{"compound": "alpha-calcium fluoride (CaF2)", "method": "GGA-PBEsol", "min. optical phonon freq. at Γ (imag. as negative) [1/cm]": 254.1, "directionally averaged linear coefficient of thermal expansion (CTE) at room temperature [×10⁻⁶ K⁻¹]": 18.48, "heat-capacity-weighted average of the mode Grüneisen parameters at room temperature": 1.786, "C_p at room temperature [J/(mol K)]": 67.59, "entropy at 298.15 K [J/(mol K)]": 69.15, "experimental value": "linear thermal expansion coefficient 18.9 10⁻⁶/K (300 K), Grüneisen parameter 1.83, heat capacity 66.6 J/(mol K) (fluorite, 273 K), standard entropy 68.87 J/(mol K) (fluorite, 298 K)"}
{"compound": "SrPd5P3", "space_group": "Cmcm, No. 63", "method": "PBEsol, quasi-harmonic to first order, at constant pressure, with the electrons' part, if any", "constant-pressure heat capacity at room temperature calculated with PBEsol [J/(mol K)]": 216.9}
{"compound": "CsNaTe", "space_group": "P4/nmm, No. 129", "system": "element: Na", "method": "r²SCAN+rVV10, harmonic", "first phonon band gap edge ratio from r2SCAN (upper/lower, 1 when there is no gap)": 1.34, "zero-point energy (ZPE) calculated with r2SCAN [meV per atom]": 17.1, "entropy of lattice vibrations at 298 K at the r2SCAN level [J/(mol K)]": 148.2, "Na phonon band center from r2SCAN [1/cm]": 151, "mean force constant of Na (r2SCAN) [N/m]": 32, "RMS displacement of Na along one axis at 0 K (r2SCAN) [Å]": 0.0737}
{"compound": "CuAl3", "space_group": "P4/mmm, No. 123", "method": "PET-OMAD-S (machine-learned potential)", "min. optical phonon freq. at Γ (imag. as negative) [1/cm]": 99.78, "directionally averaged linear coefficient of thermal expansion (CTE) at room temperature [×10⁻⁶ K⁻¹]": 18.33, "in-plane (⊥ c) coefficient of linear thermal expansion at room temperature [×10⁻⁶ K⁻¹]": 33.19, "linear expansion coefficient α_∥c at room temperature [×10⁻⁶ K⁻¹]": -11.40, "heat-capacity-weighted average of the mode Grüneisen parameters at room temperature": 1.913, "C_p at room temperature [J/(mol K)]": 94.52}
{"compound": "beta-tin (Sn)", "system": "at p = 4.5 GPa", "method": "GGA-PBEsol", "min. optical phonon freq. at Γ (imag. as negative) [1/cm]": 48.72, "directionally averaged linear coefficient of thermal expansion (CTE) at room temperature [×10⁻⁶ K⁻¹]": 13.17, "in-plane (⊥ c) coefficient of linear thermal expansion at room temperature [×10⁻⁶ K⁻¹]": 8.483, "linear expansion coefficient α_∥c at room temperature [×10⁻⁶ K⁻¹]": 22.55, "heat-capacity-weighted average of the mode Grüneisen parameters at room temperature": 1.864, "C_p at room temperature [J/(mol K)]": 25.27, "experimental value": "Sn (I41/amd) at ambient pressure: heat capacity 25.8 J/(mol K) (291 K); Sn (body-centered tetragonal, I41/amd) at ambient pressure: linear thermal expansion coefficient 23 10⁻⁶/K (293 K); Sn (tetragonal, I41/amd) at ambient pressure: Grüneisen parameter 2.14 (298 K); Sn (β, I41/amd) at ambient pressure: linear thermal expansion coefficient 15.8 10⁻⁶/K (single crystal, in the basal plane, 273 K), linear thermal expansion coefficient 30.5 10⁻⁶/K (single crystal, along c, 293 K)"}
{"compound": "SrNiSi3", "space_group": "I4mm, No. 107", "system": "element: Ni", "method": "r²SCAN, harmonic, at constant volume", "C_v (r2SCAN, harmonic, T = 298 K) [J/(mol K)]": 112.5}
{"compound": "Gd2OsIrH4", "space_group": "Amm2, No. 38", "system": "element: H", "method": "a learned potential, harmonic, on a structure that the potential relaxed and DFT didn't", "upper-to-lower edge frequency ratio of the lowest phonon band gap (machine-learning potential, 1 if no gap)": 4.53, "ZPE (MLIP) [meV per atom]": 119.4, "vibrational contribution to the entropy at T = 298 K (ML potential) [J/(mol K)]": 177.6, "centroid of the H partial VDOS from a machine-learned force field (MLFF) [1/cm]": 1173, "one-dimensional root-mean-square displacement of hydrogen at 298 K (MLIP) [Å]": 0.142}
{"compound": "TlF3", "space_group": "Pnma", "method": "PET-OMAD, quasi-harmonic to first order, at constant pressure (on a structure that the potential relaxed and DFT didn't)", "C_p at room temperature (MLIP) [J/(mol K)]": 92.0}
{"compound": "CsLiThTe3", "space_group": "Cmcm, No. 63", "system": "element: Cs", "method": "PBEsol, harmonic", "ω_upper/ω_lower for the first phonon band gap (PBEsol, 1 if none)": 1.73, "PBEsol zero-point energy [meV per atom]": 22.1, "vibrational contribution to the entropy at T = 298 K from DFT-PBEsol [J/(mol K)]": 276.6, "Cs-projected mean phonon frequency from PBEsol [1/cm]": 50, "average force constant of the Cs atoms from DFT-PBEsol [N/m]": 21, "Cs RMS thermal displacement per Cartesian direction at 0 K from PBEsol [Å]": 0.0528}
{"compound": "ZrPtSi", "space_group": "Pnma, No. 62", "method": "GGA-PBEsol", "min. optical phonon freq. at Γ (imag. as negative) [1/cm]": 80.65, "directionally averaged linear coefficient of thermal expansion (CTE) at room temperature [×10⁻⁶ K⁻¹]": 7.509, "heat-capacity-weighted average of the mode Grüneisen parameters at room temperature": 1.938, "C_p at room temperature [J/(mol K)]": 68.43, "entropy at 298.15 K [J/(mol K)]": 86.79}
{"compound": "ZrMoGe", "space_group": "Pnma, No. 62", "system": "element: Ge", "method": "PBEsol, harmonic, at constant volume", "constant-volume heat capacity at 298 K (PBEsol, harmonic approximation) [J/(mol K)]": 69.3}
{"compound": "Cs2Li2ZrTe4", "space_group": "C2/m, No. 12", "method": "r²SCAN, harmonic", "first phonon band gap edge ratio from r2SCAN (upper/lower, 1 when there is no gap)": 1.52, "zero-point energy (ZPE) calculated with r2SCAN [meV per atom]": 24.7, "entropy of lattice vibrations at 298 K at the r2SCAN level [J/(mol K)]": 392.4}
{"compound": "Ti2FeRe", "space_group": "P4/mmm, No. 123", "method": "PET-OMAD-S (machine-learned potential)", "directionally averaged linear coefficient of thermal expansion (CTE) at room temperature [×10⁻⁶ K⁻¹]": 7.659, "heat-capacity-weighted average of the mode Grüneisen parameters at room temperature": 1.665, "C_p at room temperature [J/(mol K)]": 92.36, "entropy at 298.15 K [J/(mol K)]": 110.92}
{"compound": "SrIrSi", "space_group": "P2_13, No. 198", "method": "r²SCAN, harmonic", "first phonon band gap edge ratio from r2SCAN (upper/lower, 1 when there is no gap)": 1.16, "zero-point energy (ZPE) calculated with r2SCAN [meV per atom]": 31.0, "entropy of lattice vibrations at 298 K at the r2SCAN level [J/(mol K)]": 113.1}
{"compound": "UNpSe5", "space_group": "P42mc", "method": "PBEsol, harmonic", "ω_upper/ω_lower for the first phonon band gap (PBEsol, 1 if none)": 1, "PBEsol zero-point energy [meV per atom]": 23.8, "vibrational contribution to the entropy at T = 298 K from DFT-PBEsol [J/(mol K)]": 275.8}
{"compound": "CuPS3", "space_group": "C222_1, No. 20", "method": "PBEsol, quasi-harmonic to first order, at constant pressure, with the electrons' part, if any", "constant-pressure heat capacity at room temperature calculated with PBEsol [J/(mol K)]": 108.5}
{"compound": "B1 rubidium iodide (RbI)", "method": "GGA-PBEsol", "directionally averaged linear coefficient of thermal expansion (CTE) at room temperature [×10⁻⁶ K⁻¹]": 41.21, "heat-capacity-weighted average of the mode Grüneisen parameters at room temperature": 1.614, "C_p at room temperature [J/(mol K)]": 52.50, "entropy at 298.15 K [J/(mol K)]": 118.20, "experimental value": "linear thermal expansion coefficient 41.5 10⁻⁶/K (300 K), Grüneisen parameter 1.51 (300 K), heat capacity 53.18 J/(mol K) (298 K), standard entropy 118.4 J/(mol K) (B1, 298.15 K)"}
{"compound": "NaSnSb", "space_group": "P6_3mc, No. 186", "system": "temperature: 300", "method": "PET-MAD, anharmonic (SCPH), at 300 K (on a structure that the potential relaxed and DFT didn't)", "SCPH atomic volume at room temperature using a machine learning interatomic potential [A^3/atom]": 32.93, "vibrational entropy at room temperature from SCPH with a machine-learning potential [J/(mol K)]": 139.5}
{"compound": "scheelite-type NaO4I", "space_group": "I4_1/a, No. 88", "method": "GGA-PBEsol", "min. optical phonon freq. at Γ (imag. as negative) [1/cm]": 86.46, "directionally averaged linear coefficient of thermal expansion (CTE) at room temperature [×10⁻⁶ K⁻¹]": 37.62, "heat-capacity-weighted average of the mode Grüneisen parameters at room temperature": 1.488, "C_p at room temperature [J/(mol K)]": 123.84, "entropy at 298.15 K [J/(mol K)]": 149.58, "experimental value": "linear thermal expansion coefficient 38.17 10⁻⁶/K (scheelite, in the basal plane, 303 K, X-ray powder diffraction), standard entropy 163 J/(mol K) (298 K)"}
{"compound": "yttrium nickel borocarbide (YNi2B2C)", "space_group": "I4/mmm, No. 139", "method": "PET-OMAD-S (machine-learned potential)", "min. optical phonon freq. at Γ (imag. as negative) [1/cm]": 146.3, "directionally averaged linear coefficient of thermal expansion (CTE) at room temperature [×10⁻⁶ K⁻¹]": 6.373, "heat-capacity-weighted average of the mode Grüneisen parameters at room temperature": 1.230, "C_p at room temperature [J/(mol K)]": 113.58, "entropy at 298.15 K [J/(mol K)]": 112.32}
{"compound": "LiSn3", "space_group": "F-43m, No. 216", "system": "element: Li", "method": "PBEsol, harmonic, at constant volume", "constant-volume heat capacity at 298 K (PBEsol, harmonic approximation) [J/(mol K)]": 94.8}
{"compound": "rock-salt calcium selenide (CaSe)", "method": "GGA-PBEsol", "directionally averaged linear coefficient of thermal expansion (CTE) at room temperature [×10⁻⁶ K⁻¹]": 14.64, "heat-capacity-weighted average of the mode Grüneisen parameters at room temperature": 1.469, "C_p at room temperature [J/(mol K)]": 48.48, "entropy at 298.15 K [J/(mol K)]": 69.88, "experimental value": "heat capacity 48.1 J/(mol K) (B1, 298.15 K), standard entropy 67 J/(mol K) (single crystal, 298 K)"}
{"compound": "NiRu2Ga3", "space_group": "P-3m1", "method": "PET-OMAD-S (machine-learned potential)", "directionally averaged linear coefficient of thermal expansion (CTE) at room temperature [×10⁻⁶ K⁻¹]": 10.99, "heat-capacity-weighted average of the mode Grüneisen parameters at room temperature": 2.144, "C_p at room temperature [J/(mol K)]": 143.16, "entropy at 298.15 K [J/(mol K)]": 185.40}
{"compound": "Zr2BN", "space_group": "R-3m, No. 166", "method": "PBEsol, quasi-harmonic to first order, at constant pressure", "constant-pressure heat capacity at room temperature calculated with PBEsol [J/(mol K)]": 77.6}
{"compound": "CoCO3", "space_group": "R-3c", "method": "harmonic phonons (r²SCAN+U, with PBE+U's Born charges)", "vibrational contribution to the entropy at T = 298 K from r2SCAN with a Hubbard U correction [J/(mol K)]": 74.0, "wavenumber of the softest cell-doubling mode from r²SCAN+U (negative when imaginary) [1/cm]": 118, "first phononic bandgap edge ratio f_upper/f_lower from r2SCAN+U (1 when there is no gap)": 1.72, "highest zone-centre mode frequency from r²SCAN+U, neglecting LO–TO splitting [1/cm]": 1411, "wavenumber of the largest imaginary mode at the r²SCAN+U level (written as negative, 0 if absent) [1/cm]": 0, "r2SCAN+U frequency of the lowest zone-center optical mode (imaginary reported as negative) [1/cm]": 177, "experimental value": "standard entropy 87.86 J/(mol K) (298.15 K)"}
{"compound": "quicklime (CaO)", "method": "GGA-PBE", "directionally averaged linear coefficient of thermal expansion (CTE) at room temperature [×10⁻⁶ K⁻¹]": 13.05, "heat-capacity-weighted average of the mode Grüneisen parameters at room temperature": 1.654, "C_p at room temperature [J/(mol K)]": 43.46, "entropy at 298.15 K [J/(mol K)]": 41.94, "experimental value": "linear thermal expansion coefficient 13 10⁻⁶/K (mean value up to 1200 C), Grüneisen parameter 1.19, heat capacity 42 J/(mol K) (single crystal, 298 K), standard entropy 38.1 J/(mol K) (298.15 K)"}
{"compound": "zinc-blende GaP", "space_group": "F-43m", "method": "GGA-PBEsol", "directionally averaged linear coefficient of thermal expansion (CTE) at room temperature [×10⁻⁶ K⁻¹]": 4.932, "heat-capacity-weighted average of the mode Grüneisen parameters at room temperature": 0.694, "C_p at room temperature [J/(mol K)]": 43.76, "entropy at 298.15 K [J/(mol K)]": 52.42, "experimental value": "linear thermal expansion coefficient 4.65 10⁻⁶/K (295 K), Grüneisen parameter 0.76 (high-temperature value, thermal expansion), heat capacity 44.2 J/(mol K) (300 K), standard entropy 54.89 J/(mol K) (zincblende, 298 K)"}
{"compound": "CuBr", "space_group": "P63mc", "method": "PET-OMAD-S (machine-learned potential)", "entropy at 298.15 K [J/(mol K)]": 91.06, "experimental value": "CuBr (cubic, F-43m): standard entropy 96.1 J/(mol K) (298 K)"}
{"compound": "Tm4IrHg3", "space_group": "P4/mmm, No. 123", "system": "element: Ir", "method": "PBEsol, harmonic", "ω_upper/ω_lower for the first phonon band gap (PBEsol, 1 if none)": 1, "PBEsol zero-point energy [meV per atom]": 14.2, "vibrational contribution to the entropy at T = 298 K from DFT-PBEsol [J/(mol K)]": 419.2, "Ir-projected mean phonon frequency from PBEsol [1/cm]": 51, "average force constant of the Ir atoms from DFT-PBEsol [N/m]": 32, "Ir RMS thermal displacement per Cartesian direction at 0 K from PBEsol [Å]": 0.043}
{"compound": "beryllium (Be)", "space_group": "P6_3/mmc, No. 194", "system": "at p = 3 GPa", "method": "PET-OMAD-S (machine-learned potential)", "min. optical phonon freq. at Γ (imag. as negative) [1/cm]": 476.9, "directionally averaged linear coefficient of thermal expansion (CTE) at room temperature [×10⁻⁶ K⁻¹]": 9.892, "in-plane (⊥ c) coefficient of linear thermal expansion at room temperature [×10⁻⁶ K⁻¹]": 10.61, "linear expansion coefficient α_∥c at room temperature [×10⁻⁶ K⁻¹]": 8.463, "heat-capacity-weighted average of the mode Grüneisen parameters at room temperature": 1.190, "C_p at room temperature [J/(mol K)]": 15.42, "experimental value": "Be (P63/mmc) at ambient pressure: linear thermal expansion coefficient 11 10⁻⁶/K (along c, 291 to 593 K, X-ray diffraction), Grüneisen parameter 1.16; Be (hcp, P63/mmc) at ambient pressure: linear thermal expansion coefficient 11.6 10⁻⁶/K (293 K), linear thermal expansion coefficient 12.3 10⁻⁶/K (in the basal plane, 293 K); Be (hexagonal, P63/mmc) at ambient pressure: heat capacity 16.45 J/(mol K) (298 K)"}
{"compound": "K3AgMg4F12", "space_group": "Im-3m, No. 229", "method": "a learned potential, quasi-harmonic to first order, at constant pressure, on a structure that the potential relaxed and DFT didn't", "C_p at room temperature (MLIP) [J/(mol K)]": 438}
{"compound": "Rb4LiBiSe", "space_group": "R3m, No. 160", "method": "PET-MAD, harmonic (on a structure that the potential relaxed and DFT didn't)", "upper-to-lower edge frequency ratio of the lowest phonon band gap (machine-learning potential, 1 if no gap)": 1.23, "ZPE (MLIP) [meV per atom]": 18.1, "vibrational contribution to the entropy at T = 298 K (ML potential) [J/(mol K)]": 364.7, "MLIP harmonic C_V(298 K) [J/(mol K)]": 168.7}